According to r²SCAN, SrPtF6 (R-3) has a mean atomic volume of 15.7 Å3/atom.
At the SCAN+rVV10 level, Al2 Cu1 Ir1 W2 (F222, orthorhombic) shows a mean atomic volume of 14.5 Å3/atom.
At the GGA-PBEsol level, LiLa2NbO6 (P21/c) (+1% biaxial strain in the (001) plane) shows a mean atomic volume of 12.8 Å3/atom.
At the r²SCAN level, Ce1 Ga1 Rh1 (Pnma, orthorhombic) shows a mean atomic volume of 19.9 Å3/atom.
At the GGA-PBEsol level, Ag3 Ni5 (Fmmm, orthorhombic) shows a mean atomic volume of 12.7 Å3/atom.
According to HSE, Ca4CdPb2 (R-3m) has a mean atomic volume of 32.7 Å3/atom.
According to r²SCAN, Ge1 Ir1 Zr2 (P21/m, monoclinic) has a mean atomic volume of 19.2 Å3/atom.
According to r²SCAN+rVV10, wurtzite boron phosphide has a mean atomic volume of 11.6 Å3/atom. In the lab, BP (F-43m) shows a volume of 11.68 Å³/atom (diffraction).
At the r²SCAN level, K2 O6 Rh2 Sn1 (C2/m, monoclinic) shows a mean atomic volume of 14.1 Å3/atom.
At the r²SCAN level, thenardite (Na2SO4) (Fddd) shows a mean atomic volume of 12.5 Å3/atom. As measured, it has a volume of 12.67 Å³/atom (diffraction).
At the GGA-PBEsol level, Al1 As2 In3 Sb2 (C2, monoclinic) (pressurized to 1 GPa) shows a mean atomic volume of 29.2 Å3/atom.
At the r²SCAN level, Ba1 Ga6 Pt4 (P-6m2, hexagonal) shows a mean atomic volume of 17.8 Å3/atom.